Simulation summary

| compound | symmetry | system | functional | remark | result | lab value |
|---|---|---|---|---|---|---|
| PtOF2 | No. 29 | - | r²SCAN+rVV10 | - | formation energy relative to the convex hull 40 meV/atom; cohesive energy 3.81 eV per atom; ρ_calc 9.15 g cm⁻³; formation enthalpy with spin-orbit coupling -1.149 eV per atom | - |
| Ni2TiGe | No. 194 | - | r2SCAN meta-GGA | - | volume 12.9 Å³ per atom | - |
| HfGa3 on GaN(0001) | - | - | r²SCAN with HSE06 band edges | this method failed its lab check | ΦBn 0.02 eV; ΦBp 3.13 eV | - |
| cuspidine (Ca4Si2O7F2) | - | S substituting for F, 4e site (0.43, 0.51, 0.6) | r²SCAN with HSE06 band edges | - | N_unpaired (q = +3) 0.00; N_unpaired (q = +2) 1; N_unpaired (q = +1) 0.00; N_unpaired (q = 0) 1; N_unpaired (q = -1) 0.00 | - |
| double perovskite Cs2NaScF6 | - | holes | HSE06 + SOC | The holes are so heavy that they may hop rather than move in bands, which the calculation assumes | S (300 K, doping 1e+18 cm⁻³) 796 μV K⁻¹; S (300 K, doping 1e+19 cm⁻³) 598 μV K⁻¹; S (300 K, doping 1e+20 cm⁻³) 399 μV K⁻¹; S (300 K, doping 1e+21 cm⁻³) 201 μV K⁻¹ | - |
| Ag2AuSnTe4 | No. 121 | - | r²SCAN+rVV10 | - | Sn 5p PDOS per atom integrated over occupied states 2.2; Te 5s PDOS per atom integrated over occupied states 1.8; band center ε_5s − EF of occupied Te states -11.41 eV; Te 5p PDOS per atom integrated over occupied states 4.5; band center ε_5p − EF of occupied Te states -2.79 eV | - |
| Rb3La2YS6 | No. 12 | - | r²SCAN+rVV10 shifted to the HSE06 gap | - | index of refraction at 589 nm for light polarized perpendicular to the ab-plane 2.14; b-axis refractive index at 589 nm 2.26; index of refraction along a at a wavelength of 589 nm 2.26 | - |
| ordered SrMg0.2Zn0.8 | No. 123 | - | r2SCAN meta-GGA | - | modulus of rigidity 17.3 GPa; Young's modulus E 42.4 GPa; Poisson coefficient 0.23; ρ_calc 3.92 g cm⁻³; bulk modulus B 26.1 GPa; universal anisotropy 0.35 | - |
| CoSF | No. 10 | - | r2SCAN meta-GGA | - | avg. on-site spring constant k of Co 169 N/m; avg. on-site spring constant k of S 197 N/m; avg. on-site spring constant k of F 86 N/m | - |
| TaZr2W3C3 | No. 156 | - | PET-OMat-S (machine-learned potential) | without LO-TO splitting | highest optical phonon frequency at Γ 629 cm⁻¹ | - |
| NbSe2Br2 | No. 12 | - | PET-OMAD-S+D3(BJ) (machine-learned potential) | doubtful: it relaxed to a cell whose proportions differ from the given one's by over 8% | volume 22.9 Å³ per atom | volume = 25.58 Å³/atom (293 K, diffraction) |
| WPtRh | No. 107 | - | optB86b-vdW | - | volume 15.0 Å³ per atom | - |
| Mo3Mn2Ru4Zn2Al | No. 139 | double counting: fixed, bands: pbesol, kelvin: 600 | PBEsol+DMFT at 600 K with a fixed double counting, paramagnetic | - | DMFT gap in the paramagnetic phase 0.0 eV; DFT+DMFT mass enhancement factor 1.64; Sommerfeld coefficient γ per formula unit from DMFT 26.3 mJ/(mol K²); DMFT long-time local moment along one axis in the paramagnetic state, maximum over sites 0.87 μ_B; largest equal-time local moment ⟨m_z²⟩^(1/2) from dynamical mean-field theory (DMFT) 2.26 μ_B | - |
| Ti10NiSb5 | No. 97 | - | r2SCAN meta-GGA | - | volume 17.8 Å³ per atom | - |
| InNF | No. 12 | - | r²SCAN+rVV10 | - | formation energy relative to the convex hull 143 meV/atom; cohesive energy 3.97 eV per atom; ρ_calc 3.93 g cm⁻³ | - |
| NbMoC | No. 43 | - | r2SCAN meta-GGA | - | stiffness matrix element C11 446 GPa; stiffness matrix element C12 188 GPa; stiffness matrix element C13 184 GPa; stiffness matrix element C22 471 GPa; stiffness matrix element C23 166 GPa; stiffness matrix element C33 460 GPa | - |